compound	direction of the moments (experimental)
EuRhSi3 (I4mm, of the Eu moments, at 2 K, from the magnetisation, on a single crystal, for Eu)	along c
BaCoF4 (Cmc21)	along the 5.85 Å axis